DFT results

Formula & Space group & Method & Remark & Result & expt. \\
\hline
cubic perovskite CsCdBr3 & Pm-3m & SCAN & - & mean atomic volume 34 A^3/atom & volume 30.28 Å³/atom (diffraction) \\
MgGeN$_2$ & R$\bar{3}$m & PBEsol & - & elastic stiffness c13 53.87 GPa; elastic stiffness c33 433.3 GPa; elastic stiffness c44 131.3 GPa; ν$_H$ 0.193; speed of sound (longitudinal, polycrystalline) 8.560 km s⁻¹; polycrystalline transverse sound velocity 5.281 km s⁻¹ & - \\
ordered Mg$_{0.5}$Zn$_{0.5}$Ag & Fm$\bar{3}$m & vdW-DF-C09 & - & mean atomic volume 16 A^3/atom & volume 16.78 Å³/atom (diffraction) \\
PbLaOF3 & R3m & r2SCAN & - & D$_{calc}$ 6.98 g/cm3; E$_{hull}$ (compound itself excluded from the hull) 82 meV per atom; cohesive energy (E$_{coh}$) 5.38 eV atom⁻¹ & - \\
ordered AlP$_{0.5}$Sb$_{0.5}$ & R$\bar{3}$m & PBEsol & - & resistivity ρ at 300 K 19 μΩ-cm & - \\
NaCa4Ta3S12 & I-42d & r2SCAN & - & formation energy per atom -1.6 eV atom⁻¹ & - \\
LiOs$_2$Rh$_2$ & R$\bar{3}$m & r2SCAN & - & magnetization M 0.0 μB/atom & - \\
LiAuO₂H₂ & Pccm, #49 & r2SCAN & - & high-frequency relative permittivity 4.12 & - \\
Na$_2$VO$_2$ & P$\bar{3}$m1 & r2SCAN & - & magnetization M 0.0 μB/atom & - \\
Li2VO3(OH) & Pmn21 & r2SCAN & - & D$_{calc}$ 2.50 g/cm3; E$_{hull}$ (compound itself excluded from the hull) 39 meV per atom; cohesive energy (E$_{coh}$) 4.92 eV atom⁻¹ & - \\
rock-salt NaCl & Fm-3m & r2SCAN & - & D$_{calc}$ 2.20 g/cm3; cohesive energy (E$_{coh}$) 3.28 eV atom⁻¹ & density 2.163 g/cm³ (cubic, single crystal, 298 K), cohesive energy 3.34 eV per atom \\
MnVSe & F$\bar{4}$3m & PBE & - & calculated band gap 0.1 eV & - \\
ZnGeN$_2$ & R$\bar{3}$m & LDA & - & mean atomic volume 9 A^3/atom & ZnGeN2 (Pna21): volume 11.40 Å³/atom (diffraction) \\
ThRu$_4$Sb$_{12}$ & Im$\bar{3}$ & r2SCAN & - & mean atomic volume 24 A^3/atom & - \\
Cs$_2$SiF$_6$ & Fm$\bar{3}$m & HSE06 & - & formation energy per atom -3.3 eV atom⁻¹ & formation enthalpy -2801 kJ/mol (298 K) \\
ordered Hf$_{0.75}$Ti$_{0.25}$O$_2$ & I$\bar{4}$2m & SevenNet-l3i5 (machine-learned potential) & doubtful: the cell and its end members may not have kept one structure & ΔH$_{mix}$ relative to HfO$_2$ (P42/nmc) and TiO$_2$ (P42/nmc) -25.36 meV per atom & - \\